At the r²SCAN+rVV10 level, NaCaAsO4 (space group Cmcm, no. 63) shows a ΔHf of -2.3 eV per atom.

At the DFT-LDA level, HfTaAg (space group P4/nmm, no. 129) (remark: doubtful: it includes the strain energy of another functional's geometry) shows a ΔHf of -0.1 eV per atom.

According to r2SCAN meta-GGA, Na3HoSc2Se6 (space group C2/m, no. 12) has a ΔHf of -1.9 eV per atom.

According to HSE06 hybrid DFT, IrPtSi2 (space group Pmc21, no. 26) has a ΔHf of -0.9 eV per atom.

According to AM05, ordered ZnSiSb0.5P0.5As (space group C2, no. 5) (remark: doubtful: it includes the strain energy of another functional's geometry) has a ΔHf of -0.1 eV per atom.

At the PET-MAD-S 1.6+D3(BJ) (machine-learned potential) level, RaGa2H6 (space group R3m, no. 160) shows a ΔHf of -0.1 eV per atom.

According to r²SCAN+rVV10, C16H16CdO10S (space group C2) has a ΔHf of -0.5 eV per atom.

According to r²SCAN+rVV10, MgSnP2 (space group I-42d) has a ΔHf of -0.4 eV per atom.

According to DFT-LDA, TiSi2C3 (space group P3m1, no. 156) has a ΔHf of -0.1 eV per atom.

According to SCAN, Si3Ge5 (space group Pmm2) (remark: doubtful: it includes the strain energy of another functional's geometry) has a ΔHf of 0.0 eV per atom.

At the MS-PBEl level, FePtRhGe (space group F-43m, no. 216) shows a ΔHf of -0.3 eV per atom.

At the r2SCAN meta-GGA level, Nb3Ni3C (space group Fd-3m, no. 227) shows a ΔHf of -0.3 eV per atom.

According to r²SCAN+U, MnTi2O6 (space group P42/mnm, no. 136) has a ΔHf of -2.8 eV per atom.

According to r2SCAN meta-GGA, NdPd2O4 (space group I41/a, no. 88) has a ΔHf of -1.7 eV per atom.

According to r2SCAN meta-GGA, Ba2RhTiO6 (space group Fm-3m, no. 225) has a ΔHf of -2.6 eV per atom.

At the LAK level, NdPt2 (space group Fd-3m, no. 227) shows a ΔHf of -1.1 eV per atom. As measured, it has a formation enthalpy of -1.015 eV/atom (powder, direct synthesis calorimetry).

According to N12, cuprous oxide (Cu2O) (space group Imma, no. 74) (remark: doubtful: it includes the strain energy of another functional's geometry) has a ΔHf of -0.3 eV per atom. Experimentally, Cu2O (Pn-3m) has a formation enthalpy of -0.587 eV/atom (298 K).

According to TPSS, GaAl2B2P5 (space group R3m, no. 160) (remark: doubtful: it includes the strain energy of another functional's geometry) has a ΔHf of -0.3 eV per atom.

At the r2SCAN meta-GGA level, YNb2Al4 (space group I4/mmm, no. 139) shows a ΔHf of -0.5 eV per atom.

At the r2SCAN meta-GGA level, VPtAl (space group P63/mmc, no. 194) shows a ΔHf of -0.8 eV per atom.

According to rev-vdW-DF2, NbSe5 (space group C2/m, no. 12) has a ΔHf of -0.4 eV per atom.

According to r²SCAN+rVV10+SOC, AuRhIn2 (space group P4/mmm) has a ΔHf of -0.3 eV per atom.

According to r²SCAN+rVV10, Ba3Si2As4 (space group C2/c, no. 15) has a ΔHf of -1.0 eV per atom.

At the r2SCAN meta-GGA level, Li4PN3 (space group Cc, no. 9) shows a ΔHf of -0.8 eV per atom.

According to r²SCAN+rVV10, Li24Zr6O19(O2)5 (space group Cm, no. 8) has a ΔHf of -2.4 eV per atom.

According to r2SCAN meta-GGA, Nb3C (space group P6322, no. 182) has a ΔHf of -0.3 eV per atom.

At the r²SCAN+rVV10 level, UO2Br (space group Cmcm, no. 63) shows a ΔHf of -2.9 eV per atom.

According to r²SCAN+U, Ba3CoO4 (space group C2/c, no. 15) has a ΔHf of -2.5 eV per atom.

At the PET-OMAD-S (machine-learned potential) level, Ca4PBiBr2 (space group P2/m, no. 10) shows a ΔHf of -1.5 eV per atom.

According to PET-MAD-S 1.6 (machine-learned potential), TiMo2Ge2 (space group P4/mbm, no. 127) has a ΔHf of -0.2 eV per atom.

At the r2SCAN meta-GGA level, TaVB4 (space group Immm, no. 71) shows a ΔHf of -0.7 eV per atom.

According to r²SCAN+rVV10, KAl2IrO6 (space group P312, no. 149) has a ΔHf of -2.2 eV per atom.